Computed values

When HfV2C2 [R-3m] is calculated with PBEsol, the C33 is 425.3 GPa, the C44 is 82.24 GPa, the unscreened plasma energy averaged over polarisation directions is 3.028 eV, the ħω_p,ab is 3.150 eV, the c-axis Drude plasma frequency is 2.768 eV and the ρ × λ (directional average) is 19.02 10⁻¹⁶ Ω m².
When Pb3Si5Ge8 [R3m] is calculated with PBEsol, the C33 is 111.5 GPa, the C44 is 27.01 GPa, the Poisson's ratio (Voigt–Reuss–Hill average) is 0.280, the longitudinal wave velocity of the polycrystalline aggregate is 4.178 km/s, the polycrystalline transverse sound velocity is 2.310 km/s and the Debye temperature (elastic) is 262.8 K.
When Hf6N2O [P-31m] is calculated with HISS, the C33 is 380.0 GPa, the C44 is 118.8 GPa, the Poisson's ratio (Voigt–Reuss–Hill average) is 0.241, the longitudinal wave velocity of the polycrystalline aggregate is 5.170 km/s, the polycrystalline transverse sound velocity is 3.018 km/s and the Debye temperature (elastic) is 401.7 K.
When Cs2W3O9(TeO3) [P6_3] is calculated with r²SCAN+D4, the C33 is 53.9 GPa, the C44 is 21.6 GPa and the C66 is 48.8 GPa.
When rock-salt LiCl [Fm-3m] is calculated with PBE, the C33 is 51.7 GPa, the C44 is 24.9 GPa and the C66 is 24.9 GPa. In the lab, it shows a C44 of 24.95 GPa (single crystal, 300 K).
We ran HSE06 on Sr2Cu2HgO2Se2 [I4/mmm] and found that its C33 is 80.68 GPa, its C44 is 18.06 GPa, its Poisson's ratio (Voigt–Reuss–Hill average) is 0.339, its longitudinal wave velocity of the polycrystalline aggregate is 3.889 km/s, its polycrystalline transverse sound velocity is 1.918 km/s and its Debye temperature (elastic) is 240.7 K.
We ran AM05 on cubic lead fluoride and found that its C33 is 108 GPa, its C44 is 21.4 GPa and its C66 is 21.4 GPa. Experimentally, it has a C44 of 24.54 GPa (fluorite, single crystal).
When CuCo2Al3 [P4/mmm] is calculated with HISS, the C33 is 217.0 GPa, the C44 is 143.7 GPa, the Poisson's ratio (Voigt–Reuss–Hill average) is 0.223, the longitudinal wave velocity of the polycrystalline aggregate is 7.214 km/s, the polycrystalline transverse sound velocity is 4.308 km/s and the Debye temperature (elastic) is 626.8 K.
When Ni8Al3B [P422] is calculated with PBEsol, the C33 is 210.0 GPa, the C44 is 32.54 GPa, the Poisson's ratio (Voigt–Reuss–Hill average) is 0.389, the longitudinal wave velocity of the polycrystalline aggregate is 5.606 km/s, the polycrystalline transverse sound velocity is 2.388 km/s and the Debye temperature (elastic) is 360.6 K.
We ran PBEsol on Mo4SiC2P [P-6m2] and found that its C33 is 375.6 GPa, its C44 is 126.0 GPa, its Poisson's ratio (Voigt–Reuss–Hill average) is 0.326, its longitudinal wave velocity of the polycrystalline aggregate is 6.899 km/s, its polycrystalline transverse sound velocity is 3.509 km/s and its Debye temperature (elastic) is 504.6 K.
When YNi2B2C (yttrium nickel borocarbide) [I4/mmm] is calculated with HSE06+D3, the C33 is 272 GPa, the C44 is 71.6 GPa and the C66 is 140 GPa. Measurements on it find a C33 of 261 GPa (single crystal, 300 K, resonant ultrasound spectroscopy), a C44 of 64.3 GPa (77 K, ultrasonic phase method) and a C66 of 142 GPa (single crystal, 300 K, resonant ultrasound spectroscopy).
We ran B3LYP on CeVO4 (cerium vanadate) [I4_1/amd] and found that its C33 is 289 GPa, its C44 is 39.7 GPa and its C66 is 10.5 GPa.
When Ti2CoAl3 [P4/mmm] is calculated with PBEsol, the C33 is 185.2 GPa, the C44 is 127.0 GPa, the Poisson's ratio (Voigt–Reuss–Hill average) is 0.241, the longitudinal wave velocity of the polycrystalline aggregate is 7.386 km/s, the polycrystalline transverse sound velocity is 4.314 km/s and the Debye temperature (elastic) is 587.5 K.
We ran vdW-DF2 on ZrSe2 [R-3m] and found that its C33 is 27.92 GPa, its C44 is 2.08 GPa and its Poisson's ratio (Voigt–Reuss–Hill average) is 0.303.
We ran r²SCAN+D3 on cyanospinel potassium tetracyanozincate and found that its C33 is 27.1 GPa, its C44 is 3.2 GPa and its C66 is 3.2 GPa.
We ran vdW-DF-cx on Si2ON2 (disilicon dinitride oxide) [Cmc2_1] and found that its C33 is 306 GPa, its C44 is 132 GPa and its C66 is 71.1 GPa.